First-principles data

1. Co$_{2}$Pt (space group C2/c, No. 15): r²SCAN magnetic moment 1.43 μB/atom
2. KTlF$_{4}$ (space group P2/c, No. 13): r²SCAN magnetic moment 0.00 μB/atom
3. KTbTl$_{4}$Pb$_{2}$ (space group I4/mmm, No. 139): a learned potential, at 300 K with vibrations, on a structure that the potential relaxed and DFT didn't volume at 300 K with vibrations by a learned potential 28.13 Å³ per atom
4. Al$_{5}$GaN$_{6}$ (space group P31m, No. 157): PET-MAD-S 1.6 (machine-learned potential) formation energy -1.49 eV/atom
5. inverse perovskite K$_{3}$AuO: r2SCAN+rVV10 volume 27.8 Å³/atom [measured: volume = 28.78 Å³/atom (diffraction)]
6. SiB$_{2}$O$_{5}$ (space group P-6, No. 174): r²SCAN density 1.19 g/cm³, energy above competing phases 60 meV/atom, cohesive energy 6.57 eV/atom
7. NaNiSe$_{2}$ (space group C2/c, No. 15): GGA-PBEsol shortest distance between two atoms 2.278 Å
8. MgSbS2Br (space group C2/m): r2SCAN, averaged at 300 K mean hole mass 2.28 mₑ
9. CsMnAu$_{4}$Zn$_{3}$ (space group Cm, No. 8): r²SCAN formation energy -0.27 eV/atom
10. MnBiSbSe$_{4}$, atomically thin sheet: SCAN magnetic moment 0.71 μB/atom
11. inverse spinel NiFe$_{2}$O$_{4}$ (space group Imma, No. 74): HSE magnetic moment 0.29 μB/atom [measured: NiFe2O4 (spinel, Fd-3m): saturation moment per atom = 0.329 μB (low temperature)]
12. TaMo$_{2}$CN$_{2}$ (space group P3m1, No. 156): GGA-PBEsol elastic constant C33 780.3 GPa, elastic constant C44 194.8 GPa, Drude plasma energy (mean over directions) 4.030 eV, Drude plasma energy (in the basal plane) 4.344 eV, Drude plasma energy (along c) 3.314 eV, resistivity times mean free path, ρλ (mean over directions) 13.35 10⁻¹⁶ Ω m²
13. SrSnN$_{2}$ (space group R-3m, No. 166): HSE06 with spin-orbit coupling excess of the least direct gap over the band gap by HSE06 with spin-orbit coupling 0.00 eV, narrowing of HSE06's band gap by spin-orbit coupling 0.00 eV
14. vacancy-ordered double perovskite PtRb2Cl6, in the Cs2PtCl6 lattice: HSE06@PBE theoretical band gap 3.39 eV
15. InAlO$_{3}$ (space group R3m, No. 160): PW91 (remark: without LO-TO splitting) highest zone-center phonon 636 cm-1
16. Sr$_{3}$TiRuO$_{7}$ (space group I4mm, No. 107), under biaxial strain of -3% in the (110) plane: GGA-PBEsol lattice constant a 3.858 Å, lattice constant c 19.77 Å, density 5.920 g/cm³, mean distance to the nearest neighbour 2.059 Å, shortest distance from O to its first shell of neighbours 1.914 Å, longest distance from O to its first shell of neighbours 1.990 Å
17. Mg$_{3}$Lu$_{2}$Sc (space group P-3m1, No. 164): PET-OMAD-S (machine-learned potential) shear modulus (Hill average) 23.11 GPa, Young's modulus (Hill average) 59.50 GPa, highest zone-centre vibration of the computed cell 232.2 cm⁻¹, energy of mixing from MgLu and MgSc in the Pm-3m structure 20.58 meV/atom, Poisson's ratio (Hill average) 0.287, longitudinal speed of sound in a polycrystal 3.791 km/s
18. NdNi2P2 (space group I4/mmm, no. 139): r²SCAN density 7.27 g/cm³, energy above competing phases -8 meV/atom, states at Fermi level 0.34 per eV per atom
19. NaN3 (space group R-3m), at 6 GPa: PET-OMat-S (machine-learned potential) lowest optical phonon at the zone centre (negative if imaginary) 142.9 cm⁻¹
20. MgCd (space group R-3m): r²SCAN density 5.23 g/cm³, cohesive energy 1.44 eV/atom, states at Fermi level 0.36 per eV per atom
21. Rb2TeO3 (space group P-3): r2SCAN with independent particles and HSE06's gap, at long wavelengths long-wave birefringence by independent particles 0.087, long-wave refractive index by independent particles 1.70
22. B2 ThTe, wavelength: 633, thickness: 10: r2SCAN+rVV10, from the optical spectrum plasma energy of the free electrons 4.38 eV
23. Cs$_{2}$S (space group R-3m, No. 166): rev-vdW-DF2 volume 42.1 Å³/atom [measured: Cs2S (Pnma): volume = 39.93 Å³/atom (diffraction)]
24. LuHfN$_{2}$ (space group R-3m, No. 166): r²SCAN magnetic moment 0.00 μB/atom